Calculated properties

With r²SCAN, we obtain for RuNiBaO6 in C2 an AFM ordering temperature (T_N) of 99 K, a mean-field transition temperature T_MF of 212 K, a Curie-Weiss temperature θ_CW of -130 K, a bandwidth of spin-wave excitations of 161 meV, a highest magnon speed of 38 km/s and a smallest spin wave velocity of 14 km/s.
With r²SCAN, we obtain for CoZr5 in Cm an AFM ordering temperature (T_N) of 146 K, a mean-field transition temperature T_MF of 250 K, a Curie-Weiss temperature θ_CW of 217 K, a bandwidth of spin-wave excitations of 220 meV and a highest magnon speed of 28 km/s.
Experimentally, VSrHO2 (P4/mmm) has a Néel temperature of 378 K. Calculations on VSrHO2 in P4/mmm with r²SCAN yield an AFM ordering temperature (T_N) of 428 K, a mean-field transition temperature T_MF of 646 K, a Curie-Weiss temperature θ_CW of -551 K, a bandwidth of spin-wave excitations of 179 meV, a highest magnon speed of 67 km/s and a smallest spin wave velocity of 26 km/s.
With r²SCAN, we obtain for CoNb in Cmcm (remark: The state that began with all its spins parallel has lost its moments, and lies 30 meV per spin above this order in r2SCAN, which is far less than parallel spins do in the model. So its spins don't follow the model, and none of these values can be relied on) an AFM ordering temperature (T_N) of 279 K, a mean-field transition temperature T_MF of 353 K, a bandwidth of spin-wave excitations of 376 meV, a highest magnon speed of 130 km/s and a smallest spin wave velocity of 72 km/s.
With r²SCAN, we obtain for ScGd3O6 in R-3 an AFM ordering temperature (T_N) of 7.3 K, a mean-field transition temperature T_MF of 14 K, a Curie-Weiss temperature θ_CW of -19 K, a bandwidth of spin-wave excitations of 1.1 meV, a highest magnon speed of 0.35 km/s and a smallest spin wave velocity of 0.22 km/s.
Calculations on CaVSb2O8 in Cmmm with r2SCAN+U yield an AFM ordering temperature (T_N) of 5.2 K, a mean-field transition temperature T_MF of 10 K, a Curie-Weiss temperature θ_CW of -13 K, a bandwidth of spin-wave excitations of 6.1 meV, a highest magnon speed of 3.2 km/s and a smallest spin wave velocity of 0.70 km/s.
With r²SCAN, we obtain for FeMg3O4 in Fmmm an AFM ordering temperature (T_N) of 152 K, a mean-field transition temperature T_MF of 282 K, a Curie-Weiss temperature θ_CW of -270 K, a bandwidth of spin-wave excitations of 38 meV, a highest magnon speed of 17 km/s and a smallest spin wave velocity of 2.3 km/s.
Calculations on Cu5Li2Si4O14 in P-1 with r2SCAN+U yield an AFM ordering temperature (T_N) of 20 K, a mean-field transition temperature T_MF of 38 K, a Curie-Weiss temperature θ_CW of -15 K, a bandwidth of spin-wave excitations of 25 meV, a highest magnon speed of 5.6 km/s and a smallest spin wave velocity of 1.3 km/s.
Calculations on Ga4V2Zr in I4/mmm with r²SCAN (remark: The state that began with all its spins parallel has lost its moments, and lies 106 meV per spin above this order in r2SCAN, which is far less than parallel spins do in the model. So its spins don't follow the model, and none of these values can be relied on) yield an AFM ordering temperature (T_N) of 1000 K, a mean-field transition temperature T_MF of 1450 K, a Curie-Weiss temperature θ_CW of -707 K, a bandwidth of spin-wave excitations of 991 meV and a smallest spin wave velocity of 200 km/s.
Experimentally, LaFe3(BO3)4 (R32) has a Néel temperature of 22 K (by magnetisation and heat capacity, on a polycrystal). Calculations on huntite-type lanthanum ferroborate with r2SCAN+U yield an AFM ordering temperature (T_N) of 34 K, a mean-field transition temperature T_MF of 55 K, a Curie-Weiss temperature θ_CW of -93 K, a bandwidth of spin-wave excitations of 7.1 meV, a highest magnon speed of 2.8 km/s and a smallest spin wave velocity of 2.1 km/s.
With r²SCAN, we obtain for FrGd2F7 in Cmmm an AFM ordering temperature (T_N) of 1.0 K, a mean-field transition temperature T_MF of 1.6 K, a Curie-Weiss temperature θ_CW of -0.74 K, a bandwidth of spin-wave excitations of 0.16 meV, a highest magnon speed of 0.044 km/s and a smallest spin wave velocity of 0.03 km/s.
With r²SCAN, we obtain for K3FeO2 in P41212 an AFM ordering temperature (T_N) of 9.8 K, a mean-field transition temperature T_MF of 15 K, a Curie-Weiss temperature θ_CW of -28 K, a bandwidth of spin-wave excitations of 3.1 meV and a highest magnon speed of 1.3 km/s.
Calculations on Ti4Cr3SrO12 in Im-3 with r2SCAN+U yield an AFM ordering temperature (T_N) of 24 K, a mean-field transition temperature T_MF of 29 K, a Curie-Weiss temperature θ_CW of 14 K, a bandwidth of spin-wave excitations of 5.6 meV and a highest magnon speed of 0.86 km/s.
With r2SCAN+U+rVV10, we obtain for C4H8CuN2O6 in P2_1/c an AFM ordering temperature (T_N) of 23 K, a mean-field transition temperature T_MF of 55 K, a Curie-Weiss temperature θ_CW of -55 K, a bandwidth of spin-wave excitations of 28 meV and a highest magnon speed of 17 km/s.
With r2SCAN+U, we obtain for MnNa2GeO4 in Pc an AFM ordering temperature (T_N) of 2.5 K, a mean-field transition temperature T_MF of 3.7 K, a Curie-Weiss temperature θ_CW of -2.3 K, a bandwidth of spin-wave excitations of 0.46 meV, a highest magnon speed of 0.23 km/s and a smallest spin wave velocity of 0.10 km/s.
Calculations on GaIrV in Cmcm with r²SCAN (remark: The state that began with all its spins parallel has lost its moments, and lies 33 meV per spin above this order in r2SCAN, which is far less than parallel spins do in the model. So its spins don't follow the model, and none of these values can be relied on) yield an AFM ordering temperature (T_N) of 334 K, a mean-field transition temperature T_MF of 550 K, a Curie-Weiss temperature θ_CW of -354 K, a bandwidth of spin-wave excitations of 257 meV, a highest magnon speed of 100 km/s and a smallest spin wave velocity of 39 km/s.
In the lab, FeGa2S4 (P-3m1) shows a Curie-Weiss temperature of -160 K (from the magnetic susceptibility). With r²SCAN, we obtain for iron thiogallate in I-4 an AFM ordering temperature (T_N) of 1.9 K, a mean-field transition temperature T_MF of 8.3 K, a Curie-Weiss temperature θ_CW of -15 K and a bandwidth of spin-wave excitations of 1.3 meV.
With r2SCAN+U, we obtain for chromous orthosilicate in Fddd an AFM ordering temperature (T_N) of 55 K, a mean-field transition temperature T_MF of 819 K, a Curie-Weiss temperature θ_CW of -863 K, a bandwidth of spin-wave excitations of 42 meV, a highest magnon speed of 15 km/s and a smallest spin wave velocity of 5.1 km/s.
Calculations on VLi2Br4 in Cmmm with r2SCAN+U yield an AFM ordering temperature (T_N) of 7.1 K, a mean-field transition temperature T_MF of 21 K, a Curie-Weiss temperature θ_CW of -24 K, a bandwidth of spin-wave excitations of 3.5 meV, a highest magnon speed of 2.0 km/s and a smallest spin wave velocity of 0.46 km/s.
Calculations on CuIrCoSi in F-43m with r²SCAN yield an AFM ordering temperature (T_N) of 270 K, a mean-field transition temperature T_MF of 366 K, a bandwidth of spin-wave excitations of 209 meV and a highest magnon speed of 110 km/s.
Calculations on AuFeHf2 in P4/mmm with r²SCAN yield an AFM ordering temperature (T_N) of 711 K, a mean-field transition temperature T_MF of 945 K, a Curie-Weiss temperature θ_CW of 757 K and a bandwidth of spin-wave excitations of 374 meV.
Calculations on MnMg2SbO6 in P1 with r2SCAN+U yield an AFM ordering temperature (T_N) of 8.6 K, a mean-field transition temperature T_MF of 16 K and a Curie-Weiss temperature θ_CW of -1.6 K.
Calculations on Re2SCl12 in P2_1/m with r2SCAN+rVV10 yield an AFM ordering temperature (T_N) of 13 K, a mean-field transition temperature T_MF of 229 K, a Curie-Weiss temperature θ_CW of -246 K, a bandwidth of spin-wave excitations of 21 meV, a highest magnon speed of 8.8 km/s and a smallest spin wave velocity of 6.7 km/s.
Calculations on NiTiF6 in R-3 with r2SCAN+U yield an AFM ordering temperature (T_N) of 4.9 K, a mean-field transition temperature T_MF of 6.5 K, a Curie-Weiss temperature θ_CW of -7.3 K, a bandwidth of spin-wave excitations of 1.8 meV and a highest magnon speed of 1.1 km/s.
Calculations on GdNaGeO4 in Pnma with r²SCAN yield an AFM ordering temperature (T_N) of 0.58 K, a mean-field transition temperature T_MF of 0.86 K, a Curie-Weiss temperature θ_CW of -0.99 K, a bandwidth of spin-wave excitations of 0.067 meV, a highest magnon speed of 0.031 km/s and a smallest spin wave velocity of 0.02 km/s.
Calculations on VAl2S4 in C2/m with r²SCAN yield an AFM ordering temperature (T_N) of 105 K, a mean-field transition temperature T_MF of 360 K and a Curie-Weiss temperature θ_CW of -339 K.
Calculations on AgCo2Hf2 in P4/mbm with r²SCAN yield an AFM ordering temperature (T_N) of 470 K, a mean-field transition temperature T_MF of 794 K, a Curie-Weiss temperature θ_CW of 617 K, a bandwidth of spin-wave excitations of 877 meV, a highest magnon speed of 69 km/s and a smallest spin wave velocity of 44 km/s.
With r2SCAN+U, we obtain for Cu2MnP2O8 in P1 an AFM ordering temperature (T_N) of 43 K, a mean-field transition temperature T_MF of 81 K, a Curie-Weiss temperature θ_CW of -60 K, a bandwidth of spin-wave excitations of 49 meV, a highest magnon speed of 3.3 km/s and a smallest spin wave velocity of 0.88 km/s.
In the lab, LiVO2 (R-3m) shows a Curie-Weiss temperature of -1800 K (fit above 500 K transition, paramagnetic phase). With r²SCAN, we obtain for LiVO2 in C2/m an AFM ordering temperature (T_N) of 205 K, a mean-field transition temperature T_MF of 446 K, a Curie-Weiss temperature θ_CW of -139 K, a bandwidth of spin-wave excitations of 188 meV and a highest magnon speed of 31 km/s.
In the lab, MnF2 (P42/mnm) shows a Néel temperature of 67.5 K (rutile) and a Curie-Weiss temperature of -82 K (body-centred tetragonal). With r2SCAN+U, we obtain for rutile-type manganous fluoride an AFM ordering temperature (T_N) of 59 K, a mean-field transition temperature T_MF of 77 K, a Curie-Weiss temperature θ_CW of -65 K, a bandwidth of spin-wave excitations of 9.0 meV, a highest magnon speed of 2.6 km/s and a smallest spin wave velocity of 2.0 km/s.
With r²SCAN, we obtain for CoY3 in Pnma (remark: With all its spins parallel, the crystal lies 19 meV per spin above this order in r2SCAN, which is far less than in the model. So its spins don't follow the model, and none of these values can be relied on) an AFM ordering temperature (T_N) of 141 K, a mean-field transition temperature T_MF of 187 K, a Curie-Weiss temperature θ_CW of -135 K, a bandwidth of spin-wave excitations of 115 meV, a highest magnon speed of 52 km/s and a smallest spin wave velocity of 35 km/s.
Calculations on MgNiGe2O6 in C2/c with r2SCAN+U yield an AFM ordering temperature (T_N) of 13 K, a mean-field transition temperature T_MF of 21 K, a Curie-Weiss temperature θ_CW of 2.3 K, a bandwidth of spin-wave excitations of 8.1 meV, a highest magnon speed of 1.9 km/s and a smallest spin wave velocity of 1.0 km/s.